{"compound": "CsCl-type SrS", "method": "r²SCAN", "CV at 50 K [J/(mol K)]": 18.8, "CV at 100 K [J/(mol K)]": 35.4, "CV at 200 K [J/(mol K)]": 45.2, "CV at 298 K [J/(mol K)]": 47.8, "CV at 600 K [J/(mol K)]": 49.4, "CV at 1000 K [J/(mol K)]": 49.6, "experiment": "SrS (Fm-3m): heat capacity 48.7 J/(mol K) (298 K)"}
{"compound": "Ba₃Mg₂Bi₂Sb₂", "space_group": "#12", "method": "r²SCAN+rVV10", "convex hull distance ΔE_hull [meV per atom]": 29, "cohesive energy of the solid [eV per atom]": 3.33, "total density of states (TDOS) at EF [per eV per atom]": 0.09, "unrenormalized Sommerfeld coefficient γ0 [mJ/(mol K²)]": 1.98, "crystallographic density Dx [g/cm3]": 5.76, "ΔEf with SOC [eV per atom]": -0.986}
{"compound": "SrCaAu₂Ge₂", "space_group": "#164", "method": "r²SCAN", "convex hull distance ΔE_hull [meV per atom]": 41, "cohesive energy of the solid [eV per atom]": 3.81, "total density of states (TDOS) at EF [per eV per atom]": 0.33, "unrenormalized Sommerfeld coefficient γ0 [mJ/(mol K²)]": 4.74, "crystallographic density Dx [g/cm3]": 7.77, "ΔEf with SOC [eV per atom]": -0.749}
{"compound": "Zr₆VZn₅", "space_group": "#65", "method": "r²SCAN", "convex hull distance ΔE_hull [meV per atom]": 9, "cohesive energy of the solid [eV per atom]": 4.11, "total density of states (TDOS) at EF [per eV per atom]": 0.56, "unrenormalized Sommerfeld coefficient γ0 [mJ/(mol K²)]": 15.8, "crystallographic density Dx [g/cm3]": 6.90}
{"compound": "melt-quenched amorphous Ta₆₃Zr₃₇", "method": "r²SCAN", "remark": "a learned potential made the glass; some cells are partly ordered", "vibrational entropy at 300 K [k_B per atom]": 4.92, "zero-point energy [meV per atom]": 22.9}
{"compound": "Y2NiGe3", "space_group": "Pmm2", "method": "r²SCAN", "convex hull distance ΔE_hull [meV per atom]": 43, "cohesive energy of the solid [eV per atom]": 4.87, "total density of states (TDOS) at EF [per eV per atom]": 0.41, "unrenormalized Sommerfeld coefficient γ0 [mJ/(mol K²)]": 5.82, "crystallographic density Dx [g/cm3]": 6.38}
{"compound": "BaInSn", "space_group": "P-6m2", "method": "r²SCAN", "convex hull distance ΔE_hull [meV per atom]": 57, "cohesive energy of the solid [eV per atom]": 3.21, "total density of states (TDOS) at EF [per eV per atom]": 0.49, "unrenormalized Sommerfeld coefficient γ0 [mJ/(mol K²)]": 3.45, "crystallographic density Dx [g/cm3]": 5.79, "ΔEf with SOC [eV per atom]": -0.649}
{"compound": "Ti5Ir4In", "space_group": "P4/mmm", "method": "r²SCAN", "convex hull distance ΔE_hull [meV per atom]": 22, "cohesive energy of the solid [eV per atom]": 6.24, "total density of states (TDOS) at EF [per eV per atom]": 0.58, "unrenormalized Sommerfeld coefficient γ0 [mJ/(mol K²)]": 13.7, "crystallographic density Dx [g/cm3]": 11.81, "ΔEf with SOC [eV per atom]": -0.804}
{"compound": "ScFeC2", "space_group": "P4/nmm", "method": "PBEsol+DMFT", "electronic specific-heat coefficient γ [mJ/(mol K²)]": 18.668}
{"compound": "LaPdSn₃", "space_group": "#65", "method": "r²SCAN", "convex hull distance ΔE_hull [meV per atom]": 0.0, "cohesive energy of the solid [eV per atom]": 4.26, "total density of states (TDOS) at EF [per eV per atom]": 0.28, "unrenormalized Sommerfeld coefficient γ0 [mJ/(mol K²)]": 3.30, "crystallographic density Dx [g/cm3]": 7.69, "ΔEf with SOC [eV per atom]": -0.698}
{"compound": "Ta2MoOs", "space_group": "Fm-3m", "method": "PET-MAD, by thermodynamic integration", "uMLIP-predicted melting point [K]": 2454, "heat of fusion by a universal potential [kJ/mol]": 212.8, "relative volume change upon melting from a universal machine-learning interatomic potential [%]": 6.5}
{"compound": "WZ InP", "method": "PET-OMAD-S (machine-learned potential)", "lowest zone-center optical phonon frequency (negative if imaginary) [1/cm]": 52.57, "mean coefficient of linear thermal expansion at T = 300 K [10⁻⁶/K]": 4.800, "α⊥c(300 K) [10⁻⁶/K]": 3.474, "c-axis coefficient of thermal expansion (CTE) at 300 K [10⁻⁶/K]": 7.451, "mean Gruneisen parameter ⟨γ⟩ (300 K)": 0.617, "isobaric heat capacity Cp at T = 300 K [J/(mol K)]": 45.40, "experiment": "InP (F-43m): linear thermal expansion coefficient 4.5 10⁻⁶/K (300 K), linear thermal expansion coefficient 4.6 10⁻⁶/K (300 K), Grüneisen parameter 0.6 (high-temperature value, thermal expansion); InP (zincblende, F-43m): linear thermal expansion coefficient 4.5 10⁻⁶/K (298 K), heat capacity 45.2 J/(mol K) (300 K)"}